First-principles data

At the PBEsol level, CsKRhF₆ [P3m1] shows an atomic volume of 17.3 Å3/atom. According to B3LYP, B2 TiNi has an atomic volume of 14.1 Å3/atom. Experimentally, TiNi (P21/m) has a volume of 13.69 Å³/atom (diffraction).